Sr3MnSi2O8 (space group P-3m1) by r2SCAN+U -> E_f -3.16 eV per atom
Ge1 S2 (space group Cmc2_1) by r2SCAN+rVV10 -> E_f -0.37 eV per atom [experiment: Ge1 S2 (P21/c): formation enthalpy = -125 kJ/mol, or -0.431 eV per atom (at 298 K, by fluorine bomb calorimetry)]
Br6 In1 Li1 Pa1 (space group P-31c) by r2SCAN+rVV10 -> E_f -1.48 eV per atom
Fe1 Ge1 K2 Te4 (space group I-42m) by r2SCAN+rVV10 -> E_f -0.58 eV per atom
Ge2 Ni1 Pt1 Si2 (space group R-3m) by OFR2 (remark: doubtful: it includes the strain energy of another functional's geometry) -> E_f -0.26 eV per atom
Ag2 In3 Sn1 Zr2 (space group Fmmm) by HSE06 hybrid DFT -> E_f -0.32 eV per atom
C1 Na1 O7 S1 Sb1 (space group P2_1) by r2SCAN meta-GGA -> E_f -1.53 eV per atom
ordered Ba0.5Sr0.5In2 (space group P-6m2) by r2SCAN meta-GGA -> E_f -0.63 eV per atom
KCoVS3 (space group P21/m) by r2SCAN meta-GGA -> E_f -1.07 eV per atom
In1 S3 Si1 (space group P-31m) by optB86b-vdW -> E_f -0.63 eV per atom
O3 Zn1 Zr1 (space group R-3c) by r2SCAN+rVV10 -> E_f -2.85 eV per atom
Y5Mo2O12 (space group C2/m) by BEEF-vdW (remark: doubtful: it includes the strain energy of another functional's geometry) -> E_f -3.16 eV per atom
ordered Mg1.5Cd1.5Rh (space group P-62m) by r2SCAN meta-GGA -> E_f -0.30 eV per atom
Ru5 Y1 Zr4 (space group R-3m) by r2SCAN meta-GGA -> E_f -0.65 eV per atom
Ag3 Cd1 (space group Cmcm) by DFT (PBEsol) -> E_f -0.04 eV per atom
V4 W1 Zr1 (space group F-43m) by SevenNet-l3i5 (machine-learned potential) -> E_f 0.04 eV per atom
Na2 Pt1 S2 (space group Cmc2_1) by DFT (PBEsol) -> E_f -0.89 eV per atom
Fe2 Si4 Y3 (space group C2/m) by r2SCAN meta-GGA -> E_f -0.66 eV per atom
La5 Mg1 Sn3 (space group P6_3/mcm) by r2SCAN meta-GGA -> E_f -0.72 eV per atom
Au1 O2 Rh1 (space group P6_3/mmc) by DFT (PBEsol) -> E_f -0.46 eV per atom
Hf1 Ru3 Ti2 (space group P-3m1) by r2SCAN meta-GGA -> E_f -0.81 eV per atom
Ag1 La1 O1 S1 (space group Cmme) by HSE06 hybrid DFT -> E_f -2.13 eV per atom
Ge4 Mg1 Pd3 Sr2 (space group P-4m2) by r2SCAN meta-GGA -> E_f -0.64 eV per atom
CsThIr4Si4 (space group P4/mmm) by r2SCAN meta-GGA -> E_f -0.78 eV per atom